monoclinic CrInBr6 (C2) was studied in r2SCAN+U+rVV10, where its occupied Br 4p band centre relative to the VBM equals -1.68 eV.
Within r2SCAN+U+rVV10, orthorhombic V3Mn2O8 (Pca21) is found to have an incompressibility of 143 GPa.
The 121Sb nuclear gamma resonance (NGR) spectrum of tetragonal CoSb2O6 (P42/mnm) was studied in r²SCAN, where its Sb IS vs. InSb equals 7.95 mm/s, its Sb Mössbauer quadrupole coupling constant e²qQ equals 1.77 mm/s, its principal component of the electric field gradient at the antimony site equals -4.04 ×10²¹ V/m² and its quadrupole asymmetry parameter for antimony equals 0.43.
orthorhombic Pd2CaAsP3 (Imm2) (+2.4% equibiaxial strain in (001)) was studied in r²SCAN, where its lowest optical-branch frequency at the BZ center (negative for an imaginary mode) equals 28.68 cm^-1.
CsCOF3 (P21/c) was studied in r²SCAN, where its me* equals 0.55 m0.
Within r²SCAN, monoclinic YSiSe3 (P21/c) is found to have an electron Fröhlich coupling constant of 2.42, an electron polaron binding energy Ep of 59 meV, an electron effective mass including polaronic renormalisation of 3.0 m0, a hole Fröhlich parameter αh of 1.73, a polaronic binding energy of a hole of 42 meV and a polaron effective mass mp* (holes) of 1.3 m0.
Within r²SCAN, Au_Ag in rhombohedral AgK2Cs3Sb2 (R-3m) (substituted fraction x = 1/4) is found to have a cell length a of 6.262 angstrom, a c-axis length of 29.47 angstrom, a doped-site bond distance d_avg, averaged over the 2 nearest neighbours of 2.681 angstrom and a ΔV_atom/V_atom of -0.314 %.
monoclinic AlCl5 (Cm) was studied in r2SCAN+rVV10 shifted to the HSE06 gap, where its long-wavelength limit of the optical refractive index n∞ equals 1.69, its high-frequency dielectric constant ε∞ equals 2.85, its refractive index at 589 nm equals 1.71, its optical birefringence (λ → ∞) equals 0.238, its optical anisotropy Δn (589 nm) equals 0.263 and its Vd equals 38.
Within r²SCAN, orthorhombic SiC (Pbca) is found to have a density ρ of 3.16 g/cm³, an energy relative to competing phases of 57 meV/atom and a crystal binding energy relative to isolated atoms of 6.38 eV atom⁻¹. Experiment gives SiC (4H, P63mc) a density of 3.16 g/cm³. Experiment gives SiC (phase not stated) a cohesive energy of 295 kcal/mol.
monoclinic Al8Ga2Pt (C2/m) was studied in r²SCAN, where its plasma frequency equals 5.93 eV, its Fermi velocity vF (rms) equals 9.10 ×10⁵ m/s, its bulk resistivity × electron mean free path equals 13.6 ×10⁻¹⁶ Ω m², its smallest intraband plasma frequency equals 4.69 eV, its max. plasma freq. equals 6.59 eV and its ρλ along the most favorable axis equals 11.4 ×10⁻¹⁶ Ω m².
BaSrSn2N4 (I-4) (-0.5% uniaxial strain along [110]) was studied in PBEsol, where its lowest optical-branch frequency at the BZ center (negative for an imaginary mode) equals 105.6 cm^-1.
monoclinic Pd4Sr3Ge2 (C2/m) was studied in r²SCAN, where its ΔHf equals -0.7 eV atom⁻¹.
trigonal LaBaTlBr6 (P-31c) was studied in r2SCAN+rVV10, where its absolute value of eQV_zz/h at the bromine nucleus equals 51.3 MHz and its position of the highest-frequency peak in the bromine NQR spectrum equals 27.8 MHz.
The (100) surface of CoSb2O4 (P42/m) (ending in SbO2 over Sb (out of Sb2O2) and O, from the bulk band edges) was studied in r2SCAN+U, where its surface electron affinity χ equals 4.2 eV.
cubic CdReLaH6 (F-43m) was studied in r2SCAN with spin–orbit coupling, where its valence-band spin splitting equals 420 meV and its CB spin splitting equals 0.00 meV.
rhombohedral WVF6 (R-3) was studied in r2SCAN+U, where its K/μ equals 1.26, its longitudinal sound velocity equals 3.21 km s⁻¹, its transverse wave speed cT equals 1.99 km s⁻¹, its vm equals 2.19 km s⁻¹, its characteristic Debye temperature Θ equals 274 K and its minimum lattice thermal conductivity equals 0.70 W m⁻¹ K⁻¹.
Within HSE06, monoclinic MnSeO3 (P21/c) is found to have a max abs(m) in Mn atomic spheres of 4.21 μ_B. As measured, MnSeO3 (Pnma) has an ordered moment of 4.64 μB (for Mn, 2.6 K, neutron powder diffraction).
Within r²SCAN, trigonal Pt2BaO6 (P-31m) is found to have an rms atomic displacement of barium per Cartesian direction at 0 K of 0.040 angstrom, an rms atomic displacement of platinum per Cartesian direction at 0 K of 0.029 angstrom and an rms atomic displacement of oxygen per Cartesian direction at 0 K of 0.058 angstrom.
rhombohedral ErOCl (R-3m) was studied in r2SCAN+rVV10, where its volume per atom equals 19 Å^3/atom.
Within HSE06, Sr3GaBi (C2/m) is found to have a computed bandgap of 0.0 eV.
Within r²SCAN, a Ti3Nb electrode on a-Al2O3 (remark: a learned potential made the glass) is found to have a Φm,vac (separated metal slab) of 3.707 eV and an unrelaxed work of adhesion of 3.615 J m⁻².
Within r²SCAN, tetragonal Mo3B2 (P4/mbm) is found to have an ωp of 5.8 eV, a Fermi-surface rms of the electron group velocity of 0.57 ×10⁶ m/s, a N(EF) for both spins of 0.46 per eV per atom, a dimensionless electron–phonon coupling (EPC) strength λ of 0.67, a transport electron-phonon coupling constant of 0.67 and a phonon energy at 50% of the integrated transport EPC strength λtr of 24 meV.
triclinic H3O5Re (P-1) was studied in r2SCAN+rVV10 shifted to the HSE06 gap, where its E_onset (direct absorption, α = 1/μm) equals 5.63 eV, its computed absorption onset relative to the band gap equals 0.04 eV, its E_onset (direct absorption, α = 10/μm) equals 5.75 eV, its optical absorption coefficient for vertical transitions at a wavelength of 589 nm equals 0.00 per μm and its ideal PCE at 0.5 μm absorber thickness (direct transitions only) equals 0.0 %.
CaAg10Zn2 (Fmmm) was studied in r²SCAN, where its avg. Bader vol. (Ca) equals 14.8 Å3, its avg. Bader vol. (Ag) equals 19.3 Å3 and its avg. Bader vol. (Zn) equals 14.3 Å3.